Simulation summary

calcium silicosulfate (Ca5Si2O8(SO4)) (Pnma) / r²SCAN / average volume per atom: 13 Å³/atom; vs measured: volume 13.44 Å³/atom (diffraction)
Fr2NaMo3F12 (R-3m) / r2SCAN+U / principal component of the electric field gradient at the francium site: 2.47 ×10²¹ V/m² / asymmetry parameter of the electric field gradient at Fr: 0.00 / principal component of the electric field gradient at the sodium site: 0.53 ×10²¹ V/m² / asymmetry parameter of the electric field gradient at Na: 0.00 / absolute value of the nuclear quadrupole coupling constant of sodium: 1.33 MHz / position of the highest-frequency peak in the sodium NQR spectrum: 0.667 MHz
MgRh2IrB (P4/mmm) / r²SCAN / asymmetry parameter of the electric field gradient at B: 0.00
Sr16FeV7O32 (P4/mmm) / r2SCAN+U / site magnetic moment (max.): 3.94 μ_B / net magnetization: 0.00 T / energy gain of the FM state over the most stable alternative spin configuration: -9 meV per magnetic atom